DFT results

compound; space group; case; theory; remark; result; experimental value
BaSrMgSi2O7; No. 4; V(Si) defect, site 2a at 0.44 0.47 0.6, in the growth that favours it most; r2SCAN with HSE06 band edges; -; "formation energy with Fermi level at valence band top (charge -3) 16.16 eV; formation energy with Fermi level at valence band top (charge -4) 20.74 eV"; -
Cr4ZrN5; I4/m; (001) surface; DFT-r2SCAN; -; surface energy 1.26 J/m2; -
BiPCl; No. 12; -; r2SCAN+rVV10 shifted to the HSE06 gap; -; "theoretical onset above band gap 0.44 eV; onset of direct absorption at 10 per μm 2.50 eV; direct absorption at 589 nm 1.9 per μm; efficiency of an ideal solar cell 0.5 μm thick by direct absorption 20.1 %"; -
10H-SiC; P3m1; (11-20) surface, ending in SiC over SiC, from the bulk band edges; DFT-HSE06; -; surface ionization energy 6.46 eV; SiC (phase not stated): surface ionisation energy = 6.5 eV (approximate value)
AgMnF3; No. 221; on the lattice of AgZnF3; LDA (VWN); -; net magnetic moment 0.95 μB/atom; -
Sr2InGe; P21/m; -; DFT-r2SCAN; -; "permittivity at 633 nm (ε1) 9.2; permittivity at 633 nm (ε2) 18"; -
WCrRhIr; No. 47; -; DFT-r2SCAN; -; "states at the Fermi level per eV per atom of its element (W 5d) 0.48; states at the Fermi level per eV per atom of its element (Cr 3d) 0.60; states at the Fermi level per eV per atom of its element (Rh 4d) 0.31; states at the Fermi level per eV per atom of its element (Ir 5d) 0.28"; -
Ti3TaC2As2; No. 156; -; DFT-r2SCAN; -; "states at the Fermi level per eV per atom of its element (Ti 3d) 0.77; states at the Fermi level per eV per atom of its element (Ta 5d) 0.65; states at the Fermi level per eV per atom of its element (C 2p) 0.092; states at the Fermi level per eV per atom of its element (As 4s) 0.016; states at the Fermi level per eV per atom of its element (As 4p) 0.30"; -
SrBi2; No. 11; -; r2SCAN+rVV10; -; "width of hyperbolic range 0.00 eV; mean interband ε2 from 800 to 2500 nm 30"; -
Y3Mg; No. 123; -; DFT-r2SCAN; -; "plasma frequency 2.32 eV; rms Fermi velocity 2.55 ×10⁵ m/s; resistivity times mean free path 25.2 ×10⁻¹⁶ Ω m²; lowest plasma frequency 2.08 eV; highest plasma frequency 2.44 eV; resistivity times mean free path along best axis 23.4 ×10⁻¹⁶ Ω m²"; -
Zr2V3Rh; No. 166; -; DFT-r2SCAN; -; "mean Bader charge (Zr) 1.25 e; mean Bader charge (V) -0.07 e; mean Bader charge (Rh) -2.29 e"; -
AuZrTe2; No. 38; -; r2SCAN+rVV10; -; formation energy -0.70 eV/atom; -
Ta2O5; No. 5; -; DFT-r2SCAN; -; distance to the next valence band 0.86 eV; -
Pb2WO5; No. 12; -; r2SCAN with spin–orbit coupling; -; "valence spin splitting 0.00 meV; valence spin splitting coefficient α 0.00 eV Å; conduction spin splitting 0.00 meV; conduction spin splitting coefficient α 0.00 eV Å"; -
Zn3SeS2; No. 36; -; r2SCAN+rVV10; -; net magnetic moment 0.00 μB/atom; -
Pd4Cu3Au; Pmma; -; DFT-r2SCAN; -; "absorption of a small sphere in water (400 to 700 nm) 19 μm²/μm³; absorption of a small sphere in water (700 to 1350 nm) 4.6 μm²/μm³"; -
Cs2LiRhCl6; No. 164; -; r2SCAN+D3(BJ)+SOC; -; formation energy -1.81 eV/atom; -
Sn2P2Se6; No. 14; I(Se) defect, site 4e at 0.1 0.19 0.94; r2SCAN+rVV10 with HSE06 band edges; -; "transition level above valence band (+1/-1) 1.08 eV; transition level below conduction band (+1/-1) 0.63 eV"; -
BiGaTeO6; No. 149; at 600 K; DFT-r2SCAN; -; "frequency below which heat is carried (50%) 66 cm-1; frequency below which heat is carried (90%) 333 cm-1"; -
Pm-3m TlBr(110) on Fm-3m RbBr(110); -; -; r2SCAN+rVV10; -; "work of separation 0.369 J/m²; shortest distance across 3.33 Å; interface dipole 0.658 eV"; -
Sr6PdAu; R-3; -; DFT-r2SCAN; -; elastic constant (C15) -0.4 GPa; -
GaAl2N3; No. 164; +1% uniaxial strain along [11-20]; HLE16; -; theoretical band gap 3.21 eV; GaAl2N3 (alloy, P63mc): band gap = 4.87 eV (film, optical transmittance and reflectance)
MgAgSb; I-4c2; Al on Mg's site; DD-RSH-CAM; further charges may be stable; "transition level above valence band (+1/0) 0.15 eV; transition level below conduction band (+1/0) 0.00 eV"; -
Al3PAsSb; No. 8; -; DFT-PBEsol; -; "longitudinal speed of sound in a polycrystal 5.720 km/s; transverse speed of sound in a polycrystal 3.204 km/s; elastic Debye temperature 368.3 K"; -
Ba2Au3Ga; No. 25; -; DFT-HSE06; -; lowest optical phonon at the zone centre (negative if imaginary) 48.75 cm⁻¹; -
Pd4Au3; No. 12; -; DFT-r2SCAN; -; "mean Bader basin volume (Pd) 15.7 Å³; mean Bader basin volume (Au) 17.3 Å³"; -
Ga4Ti7O20; No. 12; -; DFT-r2SCAN; -; "energy given off on taking up solid Cu 0.00 eV per Cu atom; mass that the first step takes up as Cu 0.0 %"; -
(001) Cu3In2GaSe6 surface; No. 5; terminated by Se over CuIn, from the bulk band edges; DFT-HSE06; -; surface ionization energy 5.58 eV; -
Ca4LaZn5; No. 123; -; DFT-r2SCAN; -; magnon bandwidth 231 meV; -
R-3 CaSnO3(01-12) covered by P-43m Cu3TaTe4(110); -; -; r2SCAN+rVV10; -; "work of separation 0.689 J/m²; shortest distance across 1.88 Å; interface dipole 0.451 eV"; -
V6SbP; Pmna; -; DFT-r2SCAN; -; "density 7.06 g/cm³; energy above competing phases 38 meV/atom; cohesive energy 4.71 eV/atom; states at Fermi level 0.47 per eV per atom"; -
PbPtTe; No. 198; -; r2SCAN+rVV10; -; surface energy of the lowest termination of the easiest face 0.76 J/m²; -